DFT results

Calculations on NaTl₂AlF₆ in No. 225 with r²SCAN yield an E_f of -2.99 eV per atom. Calculations on LaIn₈ in No. 139 with r²SCAN yield a 5d orbital population per La atom (occupied states) of 2.2, a mean energy of the filled lanthanum 5d states measured from the Fermi level of -2.40 eV, a 4f orbital population per La atom (occupied states) of 0.2, a mean energy of the filled lanthanum 4f states measured from the Fermi level of -1.01 eV, a 5s orbital population per In atom (occupied states) of 1.2 and a mean energy of the filled indium 5s states measured from the Fermi level of -4.88 eV. Calculations on a (0001)-oriented film of Pd₃Cu (about 9 Å thick, with Mn for the outermost Cu) with r²SCAN yield a vacuum work function of 4.87 eV. Calculations on MoAl₃Cu₂ in No. 123 with PET-MAD-S 1.6 (machine-learned potential) yield an E_f of -0.16 eV per atom. With r²SCAN+rVV10 shifted to the HSE06 gap, we obtain for K₂NaCdCl₅ in No. 36 a lowest photon energy with direct absorption coefficient α_dir ≥ 1 μm⁻¹ of 5.28 eV, a calculated absorption edge offset above Eg of 0.19 eV, a lowest photon energy with direct absorption coefficient α_dir ≥ 10 μm⁻¹ of 5.94 eV, an α_direct at λ = 589 nm of 0.00 per μm and a η_max of an ideal 0.5 μm thick solar cell (direct transitions only) of 0.0 %. With r²SCAN, we obtain for Na₂Cu(NO₃)₄ in No. 14 a site-resolved magnetic moment (Cu) of 0.66 μB. Calculations on CdPo in No. 216 with r²SCAN + spin-orbit coupling (remark: The undoped crystal's own electrons and holes change the coefficient by 10 μV/K or more up to 10¹⁹ per cm³ at 300 K, up to 10¹⁹ at 600 K and up to 10²⁰ at 900 K, and the second set's often at heavier doping and lower temperature too. Those values, of which some even have their sign reversed, hang on the gap, and on giving electrons and holes the same relaxation time. r2SCAN can close a real gap. HSE06 gives these bands no gap) yield a Seebeck coefficient at zero doping and 300 K with 1/τ(E) ∝ DOS(E) of -97 uV/K, a Seebeck coefficient at zero doping and 600 K with 1/τ(E) ∝ DOS(E) of -88 uV/K and a Seebeck coefficient at zero doping and 900 K with 1/τ(E) ∝ DOS(E) of -80 uV/K. With r²SCAN, we obtain for AgAuCd₂ in No. 225 a Fermi-level DOS projected onto Ag 4d orbitals (per eV per Ag atom) of 0.025, a Fermi-level DOS projected onto Au 5d orbitals (per eV per Au atom) of 0.046 and a Fermi-level DOS projected onto Cd 4d orbitals (per eV per Cd atom) of 0.005. Calculations on K2AuP in Cmcm with r²SCAN+rVV10 yield an average volume of potassium atoms by Bader partitioning of 21.8 Å^3, an average volume of gold atoms by Bader partitioning of 31.1 Å^3 and an average volume of phosphorus atoms by Bader partitioning of 34.1 Å^3. Calculations on SrCu₂SiS₃Se in No. 1 (+0.8% biaxial strain in the (001) plane) with r²SCAN yield a frequency of the lowest Γ-point optical mode (negative values denote imaginary frequencies) of 47.53 cm-1, a mean clamped-ion dielectric constant of 5.960 and a direction-averaged n(0) of 2.441. With r²SCAN, we obtain for Mg2HfPt3 in P-3m1 a volume-specific absorption cross-section σ_abs/V of a small sphere in H₂O (400–700 nm) of 32 μm²/μm³ and a volume-specific absorption cross-section σ_abs/V of a small sphere in H₂O (700–1350 nm) of 2.8 μm²/μm³. With Boltzmann equation in r²SCAN, we obtain for MgHgTe₂ in No. 160 an average lattice thermal conductivity at 300 K from the Boltzmann transport equation with r2SCAN of 1.78 W/mK, a minimum over directions of the lattice thermal conductivity κl at 300 K from r2SCAN Boltzmann transport of 1.32 W/mK, a r2SCAN Boltzmann-transport lattice thermal conductivity anisotropy (highest/lowest direction) at 300 K of 1.53, an average frequency-normalised phonon linewidth at 300 K (Boltzmann transport, r2SCAN) of 5.35 % and a r2SCAN BTE coherent share of κ_lat at 300 K of 3.98 %. Calculations on Mn₂VSe₄ in No. 12 (at 300 K) with r²SCAN (remark: metallic, and in good metals electrons carry most of the heat; the lattice part leaves out scattering by electrons, so may be too high) yield a single-grain lattice thermal conductivity κl (a axis, 100 nm grain) of 1.8 W/mK, an intragrain lattice thermal conductivity along b for a grain size of 100 nm of 2.3 W/mK and a c-axis κph within one 100 nm crystallite of 1.5 W/mK. Calculations on Ba₂CuSi in No. 160 with PBEsol yield a bulk modulus B0 of 14 GPa. With r²SCAN, we obtain for Cd₅HgS₆ in No. 157 an E_f of -0.73 eV per atom. Calculations on SrMnNiAs₂ in No. 119 with SevenNet-l3i5 (machine-learned potential) yield an E_f of -0.65 eV per atom. Calculations on RbKPuBr₆ in No. 163 with r²SCAN+rVV10 yield a net magnetization of 0.44 μ_B/atom. Calculations on MgZn₂WN₄ in No. 121 with r²SCAN yield a max. thickness-shear k² of 1.5 %, a maximum clamped-film piezoelectric constant e31,f of 0.52 C m⁻² and a maximum thin-film energy harvesting figure of merit of 2.4 GPa. Calculations on Ni3Zn2As in R-3m with r²SCAN yield an intraband plasma frequency of 4.63 eV, a r.m.s. Fermi speed of 4.02 ×10⁵ m/s, a ρ0 × λ of 10.8 ×10⁻¹⁶ Ω m², a smallest principal plasma frequency of 3.43 eV, a maximum plasma energy ħω_p of 6.37 eV and an electrical resistivity times electron mean free path (ρ·λ) for transport along the best axis of 6.43 ×10⁻¹⁶ Ω m². Calculations on Fm-3m triiron silicide (110) on F-43m aluminum antimonide (110) with r²SCAN+rVV10 (remark: this method failed a lab check: work of separation) yield a separation work of 1.85 J m-2. With r²SCAN, we obtain for BaZn₂Si₂O₇ in No. 63 (+4.5% shear strain between [100] and [001]) a conduction-band effective mass of 0.42 mₑ. Calculations on I4/mmm In(110) on I-42d MgGeAs2(110) with r²SCAN+rVV10 (remark: this method failed a lab check: work of separation) yield a separation work of 1.01 J m-2. With r²SCAN with HSE06 band edges, we obtain for V_Mg in kieserite (MgSO₄·H₂O) a number of unpaired electrons per defect of charge +2 of 0.00, a number of unpaired electrons per defect of charge +1 of 1, a number of unpaired electrons per defect of charge 0 of 0.00, a number of unpaired electrons per defect of charge -1 of 1 and a number of unpaired electrons per defect of charge -2 of 0.00. With a fit to the RPA's screening (on r²SCAN's bands), we obtain for Cs₂UO₂(NO₃)₄ in No. 14 a range-separation parameter of the model dielectric function of 1.35 Å⁻¹. With r²SCAN, we obtain for TbSF in No. 129 a cell volume per atom of 16.3 A^3/atom. Measurements on TbSF (P4/nmm) find a volume of 16.55 Å³/atom (diffraction). Calculations on RbMnBrCl₂ in No. 166 with r²SCAN+U+rVV10 yield a net magnetization of 0.00 μ_B/atom. Calculations on ZrMnRh₂ in No. 225 with r²SCAN yield an intraband plasma frequency of 3.60 eV, a r.m.s. Fermi speed of 5.12 ×10⁵ m/s, a ρ0 × λ of 21.4 ×10⁻¹⁶ Ω m² and a spin polarisation of the current of 46 %. With PBEsol, we obtain for AgHgInSe₃ in No. 8 a bulk modulus B0 of 53 GPa. Calculations on Sc3Ni2Cd in P4/mmm with PET-OMat-S (machine-learned potential) yield a C44 of 47.22 GPa, an isotropic Poisson ratio (VRH) of 0.301, a longitudinal acoustic velocity (polycrystalline average) of 4.951 km/s, a speed of sound (shear waves, polycrystal) of 2.639 km/s and a ΘD (elastic) of 334.9 K. Calculations on conduction-band electrons in La₂YInO₆ in No. 14 with HSE06 + spin-orbit coupling yield a Seebeck coefficient S at T = 300 K and doping concentration 1e+18 cm⁻³ of -398 uV/K, a Seebeck coefficient S at T = 300 K and doping concentration 1e+19 cm⁻³ of -208 uV/K and a Seebeck coefficient S at T = 300 K and doping concentration 1e+20 cm⁻³ of -62 uV/K. Calculations on layered LiNbO₂ with r²SCAN shifted to the HSE06 gap yield an index of refraction at 589 nm for light polarized perpendicular to the c-axis of 3.52 and a refractive index n in the crystallographic c direction at λ = 589 nm of 2.16. With r²SCAN with HSE06 band edges, we obtain for Si_Sb in ZnSb₂O₆ in No. 136 (in the growth that favours it most) a formation energy E_f of the defect with charge +1 for a Fermi level at the top of the valence band of 3.25 eV, a formation energy E_f of the defect with charge 0 for a Fermi level at the top of the valence band of 3.18 eV and a formation energy E_f of the defect with charge -1 for a Fermi level at the top of the valence band of 4.47 eV.